Calculated properties

compound & space group & case & functional & remark & result & lab value \\
\hline
rutile-type SiO2(110)/Sn(100) interface & - & - & r2SCAN+rVV10 with HSE06 band edges & - & electron barrier 3.31 eV & - \\
LiScP2O7 & P2_1, monoclinic & conduction electrons & r2SCAN with spin–orbit coupling & The electrons are so heavy that they may hop rather than move in bands, which the calculation assumes & Seebeck coefficient at 900 K (doping 1e+18 per cm³) -809 μV/K; Seebeck coefficient at 900 K (doping 1e+19 per cm³) -610 μV/K; Seebeck coefficient at 900 K (doping 1e+20 per cm³) -412 μV/K; Seebeck coefficient at 900 K (doping 1e+21 per cm³) -215 μV/K & - \\
Hf3Co4Ge2Si2 & Immm, orthorhombic & neutral germanium vacancy (V_Ge), 33-atom host supercell & r2SCAN & - & mean outward shift of the defect site's first shell of neighbours -0.038 Å; largest shift of a host atom 0.102 Å & - \\
Ho4Ni10Ga21 & C2/m & - & r2SCAN & - & volume 15 Å³/atom & volume 15.07 Å³/atom (diffraction) \\
MgSn & Amm2, orthorhombic & - & r2SCAN & - & formation energy 0.0 eV/atom & - \\
Mg3TaPd12 & P4/mmm & - & r2SCAN & - & absorption of a small sphere in water (400 to 700 nm) 14 μm²/μm³; absorption of a small sphere in water (700 to 1350 nm) 4.7 μm²/μm³ & - \\
Sr4FeMoO8 & C2/m & - & r2SCAN+U shifted to the HSE06 gap & - & calculated onset above band gap 1.06 eV; onset of direct absorption at 10 per μm 2.29 eV; direct absorption at 589 nm 0.11 per μm; efficiency of an ideal solar cell 0.5 μm thick by direct absorption 7.7 % & - \\
Cu2MgSiSe2S2 & C2 & - & HSE06 & - & lattice thermal conductivity along a at 300 K by the Boltzmann equation in HSE06 4.23 W/(m K); lattice thermal conductivity along b at 300 K by the Boltzmann equation in HSE06 4.17 W/(m K); lattice thermal conductivity along c at 300 K by the Boltzmann equation in HSE06 4.39 W/(m K); free path beyond which half of the heat is carried at 300 K by the Boltzmann equation in HSE06 124.5 nm; mean lattice thermal conductivity with one isotope of each element at 300 K by the Boltzmann equation in HSE06 4.23 W/(m K); share of the heat-carrying phonons' scattering that is by four-phonon collisions at 300 K by the Boltzmann equation in HSE06 13.0 % & - \\